LiTl₃V₂Cl₉ [C2/m, no. 12]
functional: r²SCAN+U
maximum sphere-projected spin moment: 2.12 μ_B

Ca3CuAl4 [Pmmn]
functional: r2SCAN
electric field gradient V_zz at Cu: -4.16 ×10²¹ V/m²
η_Q(Cu): 0.74
absolute value of the nuclear quadrupole coupling constant of copper: 22.1 MHz
highest Cu NQR frequency: 12.0 MHz

PbSnTeSe [Pmm2, no. 25], -1.5% [100] uniaxial strain
functional: HSE06
lattice parameter a: 4.347 Å
unit-cell parameter b: 6.284 Å
c-axis length: 9.195 Å
mass per unit volume: 7.040 g/cm3
⟨d_NN⟩: 2.989 Å
smallest first-neighbour distance of tellurium: 3.055 Å

ordered In₀.₈Ga₀.₂As₀.₄Sb₀.₆ [R3m, no. 160]
functional: r2SCAN
remark: without LO-TO splitting
top zone-centre optical mode: 215 cm-1

WZrS2Se2 [P3m1], on the lattice of WVS2Se2
functional: LDA
density of states within about 0.2 eV of the Fermi energy: 0.349 states/eV per atom

a-HfO₂/CoSc interface
functional: r2SCAN
remark: a learned potential made the glass
separated-electrode WF: 3.17 eV
unrelaxed work of separation: 3.87 J m⁻²

RhCuAl₄ [C2/m, no. 12]
functional: r²SCAN+rVV10
density of states within about 0.2 eV of the Fermi energy: 0.280 states/eV per atom

In₂SnO₅ [Cmcm, no. 63], Sb substitutional on Sn, Δμ at the growth limit of lowest defect ΔH_f
functional: r²SCAN with HSE06 band edges
E_f(q = +1, E_F = E_VBM): -2.97 eV

AgGa₅Se₈ [P-42m, no. 111], at T = 300 K
functional: r²SCAN+rVV10
phonon frequency below which 50% of the heat is carried: 35 cm-1
phonon frequency below which 90% of the heat is carried: 86 cm-1

VTeF [P4₂/mmc, no. 131]
functional: r²SCAN+rVV10
total magnetic moment per atom: 0.7 μB per atom

Ca₃Al₂P₄ [C2/c, no. 15], P self-interstitial, Δμ at the growth limit of lowest defect ΔH_f
functional: r²SCAN with HSE06 band edges
E_f(q = -1, E_F = E_VBM): 2.36 eV

ScAuSi [P-6m2]
functional: r2SCAN
atomic volume: 18 A^3/atom
experimental value: volume 17.42 Å³/atom (diffraction)